When VMoSe<sub>5</sub> [I4mm] is calculated with vdW-DF-C09, the formation energy is 0.1 eV/atom.
When Ba3Tm2O6 [R3] is calculated with DFT-r2SCAN, the formation energy is -3.3 eV/atom.
We ran DFT (LDA) on SmTcIrP<sub>2</sub> [P4/nmm] and found that its formation energy is -1.0 eV/atom.
When CsIBr [I4/mmm] is calculated with r2SCANh, the formation energy is -1.4 eV/atom.
We ran DFT-PBE on Hf(SeO<sub>3</sub>)<sub>2</sub> [P-3] and found that its formation energy is -1.7 eV/atom.
When Sr<sub>5</sub>Re<sub>2</sub>O<sub>12</sub> [R-3] is calculated with DFT-r2SCAN, the formation energy is -2.6 eV/atom.
When MgSn<sub>2</sub>F<sub>6</sub> [P3m1] is calculated with r2SCAN+rVV10, the formation energy is -2.9 eV/atom.
When Ba<sub>2</sub>LaRh<sub>3</sub>Si<sub>3</sub> [Pmmn] is calculated with r2SCAN+rVV10, the formation energy is -0.9 eV/atom.
When Ta4CN2 [I4/mmm] is calculated with LAK (remark: doubtful: it includes the strain energy of another functional's geometry), the formation energy is -0.8 eV/atom.
We ran r2SCAN+rVV10 on BaSnF4 [P4/nmm] and found that its formation energy is -3.4 eV/atom.
When LuFeF6 [R-3] is calculated with r2SCAN+U, the formation energy is -3.5 eV/atom.
When SrGe<sub>2</sub> [Imma] is calculated with DFT-r2SCAN, the formation energy is -0.5 eV/atom.
We ran DFT-PBEsol on Al<sub>2</sub>AsPO<sub>8</sub> [I-4] and found that its formation energy is -2.3 eV/atom.
We ran r2SCAN+rVV10 on BaHf<sub>2</sub>SnO<sub>6</sub> [Cm] and found that its formation energy is -3.2 eV/atom.
When La<sub>2</sub>Sb [I4/mmm] is calculated with DFT-r2SCAN, the formation energy is -1.1 eV/atom. Experimentally, it has a formation enthalpy of -293.8 kJ/mol (300 K, direct-reaction isoperibol calorimetry).
We ran DFT-PBEsol on NaSrP [P-62m] and found that its formation energy is -0.8 eV/atom.
When ThPI [Pmmn] is calculated with r2SCAN+D4, the formation energy is -1.4 eV/atom.
We ran r2SCAN+rVV10 on ZrTi<sub>2</sub>S<sub>6</sub> [C2/m] and found that its formation energy is -1.6 eV/atom.
When Ca2PdPt [Fm-3m] is calculated with DFT-PBEsol, the formation energy is -0.7 eV/atom.
When GaInN2 [P-4m2] is calculated with PET-OMat-S (machine-learned potential), the formation energy is -0.2 eV/atom.
We ran MACE-MPA-0 (machine-learned potential) on InGa<sub>5</sub>P<sub>6</sub> [Cm] and found that its formation energy is -0.4 eV/atom.
We ran DFT-r2SCAN on Co<sub>2</sub>TiRuSi<sub>8</sub> [Pmm2] and found that its formation energy is -0.3 eV/atom.
When MgCoGe [Imma] is calculated with DFT-r2SCAN, the formation energy is -0.1 eV/atom.
When half-Heusler ScPtSb is calculated with PET-OMat-S (machine-learned potential), the formation energy is -1.1 eV/atom.